Q: What does r2SCAN with spin–orbit coupling give for conduction electrons in CuScTiS4 (Imma) (remark: The undoped crystal's own electrons and holes change the coefficient by 10 μV/K or more up to 10²⁰ per cm³ at 300 K, up to 10²⁰ at 600 K and up to 10²¹ at 900 K, and the second set's often at heavier doping and lower temperature too. Those values, of which some even have their sign reversed, hang on the overlap, and on giving electrons and holes the same relaxation time. r2SCAN can close a real gap. HSE06 gives these bands a gap of 0.34 eV)?
A: The maximum S²σ/τ at room temperature is 6.6 ×10¹⁰ W/(m K² s), the maximum S²σ/τ at 600 K is 18 ×10¹⁰ W/(m K² s) and the maximum S²σ/τ at 900 K is 28 ×10¹⁰ W/(m K² s).

Task: estimate the DFT-r2SCAN result for calcium metagermanate wollastonite.
Answer: formation energy -2.52 eV atom⁻¹
As measured, it has a formation enthalpy of -1280 kJ/mol (298 K, thermochemical tables).

Task: estimate the DFT-r2SCAN result for the (100) surface of SrCaSi (Pnma) (ending in Sr over Ca).
Answer: E_surf 0.69 J/m^2

Q: What does DFT-r2SCAN give for LuPdAs (P-62m)?
A: The zz component of the Lu electric-field-gradient tensor in its principal axis system is 4.61 ×10²¹ V/m², the EFG asymmetry (Lu) is 0.77, the Lu NQCC (absolute value) is 389 MHz and the highest zero-field quadrupole resonance frequency of the Lu nuclei is 78.1 MHz.

Q: What does r2SCAN+rVV10 give for amorphous In2O3–HfO2–Ga2O3 (38.5 mol% In2O3, 46.2 mol% HfO2, 15.4 mol% Ga2O3) (remark: a learned potential made the glass)?
A: The average BEC of Ga is 3.00 e, the average BEC of Hf is 4.77 e, the average BEC of In is 3.31 e and the average BEC of O is -2.24 e.

Task: estimate the r2SCAN+U+rVV10 result for Co2ClF3 (P4_2/m).
Answer: net spin moment 0.00 μB per atom

Task: estimate the r2SCAN+rVV10 result for amorphous B22C10N6Si62 (2.080 g/cc) (remark: a learned potential made the glass).
Answer: P -4.3 GPa

Q: What does r2SCAN+rVV10 give for C6H16Ag2Br4N2 (P2_1/c)?
A: The distance to the convex hull is 76 meV/atom, the cohesive energy of the solid is 3.82 eV atom⁻¹ and the calculated density is 3.10 g/cm^3.

Task: estimate the HSE06 with spin–orbit coupling result for holes in the valence band of Ca11Al14O32 (C2) (remark: The holes are so heavy that they may hop rather than move in bands, which the calculation assumes).
Answer: Seebeck coefficient at room temperature and a carrier concentration of 1e+18 cm⁻³ 722 uV/K, Seebeck coefficient at room temperature and a carrier concentration of 1e+19 cm⁻³ 524 uV/K, Seebeck coefficient at room temperature and a carrier concentration of 1e+20 cm⁻³ 324 uV/K and Seebeck coefficient at room temperature and a carrier concentration of 1e+21 cm⁻³ 107 uV/K

Task: estimate the r2SCAN+U shifted to the HSE06 gap result for LaMnO4 (P21/c).
Answer: n_∞ 2.15, optical permittivity ε_opt 4.62, index of refraction at 589 nm 2.24, Δn(λ → ∞) 0.166, optical birefringence at 589 nm 0.207 and Abbe number (ν_d) 15

Task: estimate the DFT-r2SCAN result for the (310) face of AcAlO3 (Pm-3m).
Answer: E_surf 1.76 J/m^2

Task: estimate the DFT-r2SCAN result for amorphous W48Zr38Al14 (at.%) (remark: a learned potential made the glass; this method failed its lab check).
Answer: total thermal conductivity at 600 K 9.92 W m⁻¹ K⁻¹

Q: What does DFT-r2SCAN give for the (10-13) face of Bi4GeSe7 (P-3m1)?
A: The E_surf is 0.30 J/m^2.

Q: What does r2SCAN+rVV10 with HSE06 band edges give for Fddd TiSi2 (001) deposited on P4/nmm LaOF (101) (remark: this method failed a lab check: a barrier's change between two metals on one substrate)?
A: The n-type Schottky barrier height is 2.76 eV and the p-type Schottky barrier height is 3.63 eV.

Q: What does r2SCAN+rVV10 with HSE06 band edges give for an Al self-interstitial in InAlSb2 (P-4m2) (in the growth that favours it most) (remark: further charges may be stable)?
A: The formation energy E_f of the defect with charge +2 for a Fermi level at the top of the valence band is 1.52 eV and the formation energy E_f of the defect with charge 0 for a Fermi level at the top of the valence band is 2.97 eV.

Task: estimate the DFT-r2SCAN result for Ni2GaGe2 (Pmmn).
Answer: imaginary part of the dielectric constant due to interband transitions at 0.5 eV 46, imaginary part of the dielectric constant due to interband transitions at 0.75 eV 37, imaginary part of the dielectric constant due to interband transitions at 1 eV 37, imaginary part of the dielectric constant due to interband transitions at 1.25 eV 36, imaginary part of the dielectric constant due to interband transitions at 1.5 eV 33 and imaginary part of the dielectric constant due to interband transitions at 2 eV 24

Q: What does DFT-r2SCAN give for BaPt2Sb2 (P4/nmm)?
A: The formation energy is -0.89 eV atom⁻¹.

Task: estimate the DFT-HSE06 result for a two-dimensional (2D) nanosheet of SnSeTe (+2% biaxial strain in its plane).
Answer: computed lowest direct band-gap energy E_dir 0.960 eV

Task: estimate the r2SCAN+rVV10 with HSE06 band edges result for F-43m ZnS(111)B on P-3m1 Sm2O2S(0001), fit 3 (remark: 4f levels left out).
Answer: valence-band offset (film minus the substrate) -0.459 eV and conduction-band offset (film minus the substrate) -0.988 eV

Task: estimate the DFT-r2SCAN result for CrRu3Ir12 (P4/mmm).
Answer: site-projected magnetic moment of Cr 2.47 μ_B

Task: estimate the DFT-r2SCAN result for YSbO4 (I4_1/a).
Answer: average Bader volume of Y 11.8 Å³, average Bader volume of Sb 10.3 Å³ and average Bader volume of O 13.3 Å³

Task: estimate the DFT-PBEsol result for zinc sulfide (R3m) (+4.5% biaxial strain in the (0001) plane).
Answer: softest optical mode frequency at q = 0 (negative if unstable) 56.92 1/cm

Task: estimate the DFT-r2SCAN result for In and Mg on each other's sites in MgAg2In (Fm-3m) (charge: 0).
Answer: formation energy of a pair of neighbouring anti-site defects 0.57 eV

Task: estimate the r2SCAN+rVV10 result for RbNa2PSe4 (P-42_1c).
Answer: mean Bader charge on rubidium atoms 0.78 e, mean Bader charge on sodium atoms 0.86 e, mean Bader charge on phosphorus atoms 0.56 e and mean Bader charge on selenium atoms -0.76 e

Task: estimate the MACE-MPA-0 (machine-learned potential) result for NaTaO2 (P6_3/mmc) (remark: without LO-TO splitting).
Answer: maximum zone-center phonon frequency (no LO-TO splitting) 607 1/cm

Task: estimate the r2SCAN with HSE06 band edges result for Sb on S's site in RhSbS3 (Pnma) (site 4c at 0.5 0.25 0.6, in the growth that favours it most).
Answer: formation energy with the Fermi level at midgap 1.50 eV

Task: estimate the mTASK result for Cu on the Mg site (site 1 of 3) in Mg3Ga2SnO8 (Cm) (1 in 6).
Answer: total spin moment per cell 1 μ_B and largest single-site spin moment (m_max) 0.738 μ_B

Q: What does DFT-r2SCAN give for Sc2Zr8O19 (P-4m2)?
A: The average longitudinal optical (LO) phonon energy is 71 meV.

Q: What does DFT-r2SCAN give for Zr2Co12Si7 (P-6)?
A: The mean Bader charge on zirconium atoms is 1.75 e, the mean Bader charge on cobalt atoms is -0.44 e and the mean Bader charge on silicon atoms is 0.25 e.

Q: What does DFT-HSE06 give for a neutral Se self-interstitial in Nb3MoS7Se (R3m) (36-atom cell, from the pure elements) (remark: doubtful: it includes the strain energy of another functional's geometry)?
A: The E_f is 2.21 eV.

Task: estimate the DFT-r2SCAN result for BaZn2(BO3)2 (P212121).
Answer: zz component of the Ba electric-field-gradient tensor in its principal axis system 8.33 ×10²¹ V/m², EFG asymmetry (Ba) 0.22, Ba NQCC (absolute value) 47.5 MHz and highest zero-field quadrupole resonance frequency of the Ba nuclei 24.0 MHz

Task: estimate the DFT-r2SCAN result for Rb2TiMoN4 (I-4).
Answer: mean Bader charge on rubidium atoms 0.82 e, mean Bader charge on titanium atoms 2.03 e, mean Bader charge on molybdenum atoms 2.24 e and mean Bader charge on nitrogen atoms -1.48 e